DFT results

r²SCAN gives RhPdGa (space group I4mm) an E above hull of 83 meV/atom, a cohesive energy of the solid of 4.61 eV atom⁻¹, a D(EF) of 0.50 per eV per atom, an unrenormalised electronic heat capacity coefficient of 3.54 mJ/(mol K²) and a crystallographic density Dx of 10.94 g/cm^3.

r²SCAN predicts that Ti₃Pd₄Zn₄ (space group Immm) has an E above hull of 38 meV/atom, a cohesive energy of the solid of 3.81 eV atom⁻¹, a D(EF) of 0.23 per eV per atom, an unrenormalised electronic heat capacity coefficient of 6.1 mJ/(mol K²) and a crystallographic density Dx of 8.49 g/cm^3.

PBEsol+DMFT predicts that LaMo5 (space group P4/mmm) has an electronic specific heat coefficient of 12.564 mJ/(mol K²).

r²SCAN predicts that Ti2Pd3Cu4 (space group C2/m) has an E above hull of 40 meV/atom, a cohesive energy of the solid of 4.49 eV atom⁻¹, a D(EF) of 0.38 per eV per atom, an unrenormalised electronic heat capacity coefficient of 7.92 mJ/(mol K²) and a crystallographic density Dx of 9.13 g/cm^3.

r²SCAN predicts that MgInSn₄ (space group P2₁/c) has an E above hull of 177 meV/atom, a cohesive energy of the solid of 2.75 eV atom⁻¹, a D(EF) of 0.46 per eV per atom, an unrenormalised electronic heat capacity coefficient of 6.42 mJ/(mol K²), a crystallographic density Dx of 6.41 g/cm^3 and a formation enthalpy with spin-orbit coupling of 0.115 eV atom⁻¹.

r²SCAN gives MgCu₂GeTe₄ (space group I-42m) a lowest ω_opt(Γ) (< 0 if imaginary) of 49.71 1/cm, an average linear thermal expansion coefficient at room temperature of 8.807 ×10⁻⁶ K⁻¹, a Grüneisen constant γ at room temperature of 0.950, a CP(T = 300 K) of 192.48 J/(mol K) and an entropy at 298.15 K of 321.76 J/(mol K).

r²SCAN predicts that SiO2 (space group C2221) has a crystal density (300 K) of 2.22 g/cm^3, a bulk modulus K0 in the static approximation of 19 GPa, a bulk modulus K at T = 0 K of 19 GPa, a bulk modulus K at room temperature of 19 GPa, an isobaric heat capacity at room temperature of 44.4 J/(mol K) and a specific heat capacity at room temperature of 0.741 J/g·K. Experimentally, SiO2 (C2221) has a density of 2.26 g/cm³ (α-tridymite). Experimentally, SiO2 (P3121) has a heat capacity of 44.4 J/(mol K) (298.15 K, evaluated compilation). Experimentally, SiO2 (amorphous, fused silica) has a bulk modulus of 36.6 GPa.

r2SCAN+rVV10 predicts that SrIn8Bi6 (space group R-3) has an E above hull of 64 meV/atom, a cohesive energy of the solid of 2.68 eV atom⁻¹, a D(EF) of 0.44 per eV per atom, an unrenormalised electronic heat capacity coefficient of 15.5 mJ/(mol K²), a crystallographic density Dx of 7.66 g/cm^3 and a formation enthalpy with spin-orbit coupling of -0.100 eV atom⁻¹.

r2SCAN+rVV10 predicts that Na₄MnNp₃Se₈ (space group R-3m) has a cohesive energy of the solid of 4.33 eV atom⁻¹, a D(EF) of 0.17 per eV per atom, an unrenormalised electronic heat capacity coefficient of 6.6 mJ/(mol K²), a crystallographic density Dx of 6.12 g/cm^3 and a formation enthalpy with spin-orbit coupling of -1.548 eV atom⁻¹.

r²SCAN predicts that Tm₃Cu₄Ge₄ (space group Immm) (temperature: 1480, phases: both) has a crystal-to-liquid enthalpy change ΔH at 1480 K by ab initio MD of 352 kJ/mol, a (V_liq − V_cryst)/V_cryst at T = 1480 K from ab initio MD of 8.9 %, a liquid density at 1480 K from ab initio molecular dynamics of 8.05 g/cm^3, an average diffusion constant of atoms in the liquid at T = 1480 K by ab initio MD of 1.2 10⁻⁵ cm²/s, a liquid-phase Fermi-level density of states N(EF) at 1480 K from first-principles MD of 0.42 per eV and atom and an AIMD crystal volume at 1480 K of 18.11 Å3/atom.

r²SCAN gives Sr2Cu3Ge (space group Fmmm) an E above hull of 105 meV/atom, a cohesive energy of the solid of 3.41 eV atom⁻¹, a D(EF) of 0.44 per eV per atom, an unrenormalised electronic heat capacity coefficient of 6.30 mJ/(mol K²) and a crystallographic density Dx of 5.36 g/cm^3.

PBEsol predicts that Ba₂RuH₆ (space group Fm-3m) has a lowest ω_opt(Γ) (< 0 if imaginary) of 98.72 1/cm, an average linear thermal expansion coefficient at room temperature of 15.13 ×10⁻⁶ K⁻¹, a Grüneisen constant γ at room temperature of 1.328, a CP(T = 300 K) of 118.26 J/(mol K) and an entropy at 298.15 K of 149.40 J/(mol K).

r²SCAN predicts that Sc₄Pt₃ (space group R-3m) has an E above hull of 4 meV/atom, a cohesive energy of the solid of 5.94 eV atom⁻¹, a D(EF) of 0.48 per eV per atom, an unrenormalised electronic heat capacity coefficient of 7.91 mJ/(mol K²), a crystallographic density Dx of 9.31 g/cm^3 and a formation enthalpy with spin-orbit coupling of -1.189 eV atom⁻¹.

r²SCAN predicts that Ti₂V₄Ge₃C₃ (space group C2/c) has an E above hull of 3 meV/atom, a cohesive energy of the solid of 5.87 eV atom⁻¹, a D(EF) of 0.56 per eV per atom, an unrenormalised electronic heat capacity coefficient of 16.0 mJ/(mol K²) and a crystallographic density Dx of 6.28 g/cm^3.

r²SCAN predicts that Sc₂Hf₃Fe₂ (space group C2/m) has an E above hull of 111 meV/atom, a cohesive energy of the solid of 5.21 eV atom⁻¹, a D(EF) of 0.80 per eV per atom, an unrenormalised electronic heat capacity coefficient of 13.23 mJ/(mol K²), a crystallographic density Dx of 9.07 g/cm^3 and a formation enthalpy with spin-orbit coupling of -0.008 eV atom⁻¹.

r²SCAN gives Ca₃Mg₂In₉ (space group Immm) an E above hull of 36 meV/atom, a cohesive energy of the solid of 2.62 eV atom⁻¹, a D(EF) of 0.40 per eV per atom, an unrenormalised electronic heat capacity coefficient of 13.0 mJ/(mol K²) and a crystallographic density Dx of 5.47 g/cm^3.